- orthorhombic Tl$_2$Ni$_3$Se$_4$ (thallium nickel selenide) (Fmmm): HSE12 calculated min. direct gap 1.377 eV
- Rb4CdAs2 (R-3m): LAK calculated min. direct gap 0.956 eV
- monoclinic Li$_2$PbGeS$_3$Se (Cm), (010)-oriented surface, 9.2 Å thick film: HSE calculated min. direct gap 3.028 eV
- α-elemental boron, under uniaxial strain of +1.5% in the [11$\bar{2}$0] direction, other dimensions fixed: rMS-RPBEl calculated min. direct gap 2.045 eV; vs experimental value: B (amorphous): smallest direct gap = 1.38 eV (film, from spectral dependence of imaginary permittivity, optical constants)
- triclinic C$_4$H$_5$IN$_2$O (P$\bar{1}$), (010) plane strained biaxially by -3%: HISS+SOC calculated min. direct gap 5.388 eV
- orthorhombic RbAu$_2$PSe$_4$ (I222), +2.25% biaxial (001) strain at constant perpendicular cell length: DD-r²SCANH+SOC calculated min. direct gap 2.877 eV
- hexagonal NaInPH (P6$_3$mc): TPSSh calculated min. direct gap 2.222 eV
- tetragonal Cs$_2$Na$_2$Mg$_4$SbAs$_3$ (I4mm): B1WC calculated min. direct gap 1.644 eV
- orthorhombic NaLa$_2$O$_3$H (Immm): r²SCAN+rVV10 calculated min. direct gap 3.012 eV
- cinnabar (HgS) (P3221), -3% biaxial strain in the (10-10) plane: HSE06+D3(BJ) calculated min. direct gap 2.192 eV; vs experimental value: unstrained HgS (P3221): band gap = 2.0 eV
- hexagonal AcAt$_3$ (P6$_3$/m): sX-LDA calculated min. direct gap 3.120 eV, m$_h$* (harmonic average over directions) 0.611 m_e
- monoclinic C$_{10}$H$_6$O$_6$ (C2/c), under 1 GPa: evGW0@r²SCAN calculated min. direct gap 4.895 eV